DFT results

When Ba2 Sn1 Te3 (space group P-3m1) is calculated with DFT-PBEsol, the E_form is -1.22 eV/atom.

We ran DFT-PBEsol on Ag2 Cu1 Mg1 (space group Pmm2) and found that its E_form is -0.05 eV/atom.

We ran DFT (r2SCAN) on B4 Ba2 Rh5 (space group Fmmm) and found that its E_form is -0.54 eV/atom.

We ran revTPSS on Mg1 Si1 Zn1 (space group P-62m) and found that its E_form is 0.01 eV/atom.

We ran r2SCAN+rVV10 on C26H18N4 (space group P-1) and found that its E_form is 0.05 eV/atom.

When Au1 Cu1 Pd2 (space group P4/mmm) is calculated with DFT (r2SCAN), the E_form is -0.10 eV/atom.

We ran RPBE on ilmenite-type NiTiO3 and found that its E_form is -1.93 eV/atom. In the lab, it shows a formation enthalpy of -1202 kJ/mol (298 K, Kubaschewski's thermochemical tables).

We ran DFT (r2SCAN) on P5 Sb1 (space group P21/m) and found that its E_form is 0.09 eV/atom.